| compound | space group | system | method | remark | result |
|---|---|---|---|---|---|
| ordered Si₀.₅Sn₀.₅ | I-4 | - | HSE06 | doubtful | electron effective mass m* 0.26 mₑ |
| β-CdUO₄ | - | hole carriers | r²SCAN with spin–orbit coupling | The holes are so heavy that they may hop rather than move in bands, which the calculation assumes | peak τ-scaled power factor σS²/τ at 300 K 16 ×10¹⁰ W/(m K² s); peak τ-scaled power factor σS²/τ at 600 K 22 ×10¹⁰ W/(m K² s); peak τ-scaled power factor σS²/τ at 900 K 23 ×10¹⁰ W/(m K² s) |
| Cs₂AgVS₄ | Fddd | - | HSE06 | - | calculated energy band gap 2.46 eV |
| Ce₆Pa₄O₁₉ | Cm | - | r2SCAN | - | Pa–O nearest-neighbor distance 2.17 Å; Ce–O nearest-neighbor distance 2.35 Å |
| Mg₂ZnO₃ | Cmcm | - | a hybrid's calculation of manganese's light (HSE06 ΔSCF on r²SCAN+U's structure, scaled to measurement) | - | Mn²⁺ emission energy 1.71 eV |
| film of F-43m TiCoSb(100) on I-42d MgGeP₂(001) | - | - | r²SCAN+rVV10 with HSE06 band edges | - | valence band offset ΔEv (positive if lower in the substrate) 0.51 eV; conduction band offset ΔEc (positive if lower in the substrate) -0.17 eV |
| Nb2CoPd | P4/mmm | - | r2SCAN | - | Vzz(Nb) -1.25 ×10²¹ V/m²; asymmetry parameter of the electric field gradient at Nb 0.00; Nb quadrupolar coupling constant CQ (absolute value) 9.69 MHz; maximum niobium nuclear quadrupole resonance (NQR) frequency 1.62 MHz; Vzz(Co) -2.04 ×10²¹ V/m²; asymmetry parameter of the electric field gradient at Co 0.00 |
| Na₃Br₂Cl | Immm | - | r²SCAN+rVV10 | - | ΔEf -1.91 eV per atom |